First-principles data

* monoclinic NiLa2GeO6 (space group P21/c, no. 14): r²SCAN+U convex hull distance ΔE_hull 0.0 meV per atom, density ρ 7.11 g/cc
* C10H10O2S2 (space group C2/c): r²SCAN+rVV10 ⟨q_Bader⟩(C) 0.09 e, ⟨q_Bader⟩(H) 0.09 e, ⟨q_Bader⟩(O) -1.17 e, ⟨q_Bader⟩(S) 0.25 e
* monoclinic PdK2F4 (space group C2/m, no. 12): r²SCAN electron DOS effective mass 14 m_e, N_c at room temperature 1.3e+21 cm⁻³, energy separation to the next conduction band 2.71 eV, effective hole mass 37 m_e, DOS effective mass m*_DOS (holes) 29 m_e, N_v at room temperature 3.9e+21 cm⁻³
* triclinic C22H10Cl4N2 (space group P-1, no. 2), pressurized to 1.5 GPa: PET-OMat-S+D3(BJ) (machine-learned potential) volume per atom 11 A^3/atom; vs observed: C22H10Cl4N2 (P-1) at ambient pressure: volume = 12.57 Å³/atom (174 K, diffraction)
* HfPdCuZn (space group F-43m): r²SCAN absorption cross section per particle volume (C_abs/V) for a small sphere immersed in water, 400 to 700 nm 22 μm²/μm³, absorption cross section per particle volume (C_abs/V) for a small sphere immersed in water, 700 to 1350 nm 5.8 μm²/μm³
* AgIn4AlSe8 (space group P-42m): r²SCAN+rVV10 electron DOS effective mass 0.16 m_e, N_c at room temperature 1.6e+18 cm⁻³, energy separation to the next conduction band 1.04 eV, effective hole mass 1.3 m_e, DOS effective mass m*_DOS (holes) 4.5 m_e, N_v at room temperature 2.4e+20 cm⁻³
* tetragonal CdRh2La2 (space group P4/mbm, no. 127): r²SCAN bulk elastic modulus 81 GPa
* amorphous In65Sn25Ge10 oxide: r²SCAN (remark: a learned potential made the glass) static relative permittivity 15.276
* orthorhombic HfLa2O5 (space group Pnma, no. 62): r²SCAN convex hull distance ΔE_hull 27 meV per atom, cohesion energy 7.32 eV per atom, density ρ 7.16 g/cc, formation energy E_f calculated with spin–orbit coupling (SOC) -3.768 eV per atom
* C40 CrSi2 (space group P6222, no. 180), (10-11) surface, terminated by a half-occupied layer of Si, with Si beneath, from the bulk band edges: r²SCAN CBM depth below vacuum 4.0 eV
* monoclinic Zn3AgF8 (space group Cm, no. 8): r²SCAN on-site magnetic moment m_Ag 0.53 μB
* Ni6In2AlSn3 (space group Pmm2): r²SCAN formation energy -0.3 eV per atom
* Ho2O2Se (space group P-3m1), holes: r²SCAN with spin–orbit coupling Seebeck coefficient (1e+18 cm⁻³ doping, 600 K) 583 μV K⁻¹, Seebeck coefficient (1e+19 cm⁻³ doping, 600 K) 386 μV K⁻¹, Seebeck coefficient (1e+20 cm⁻³ doping, 600 K) 199 μV K⁻¹, Seebeck coefficient (1e+21 cm⁻³ doping, 600 K) 73 μV K⁻¹
* monoclinic ZrAu2Te3 (space group C2/m, no. 12): r²SCAN+rVV10 shifted to the HSE06 gap real part of the refractive index for E ∥ b at 589 nm 3.93, RI (λ = 589 nm, ⊥ ab plane) 4.06, n_a(589 nm) 4.31
* orthorhombic RhMo3V4 (space group Pmmm, no. 47): r²SCAN bulk elastic modulus 241 GPa
* film of YH2(111) on InGaO3(0001): r²SCAN+rVV10 (remark: this method failed a lab check: work of separation) work of separation W_sep 2.11 J m-2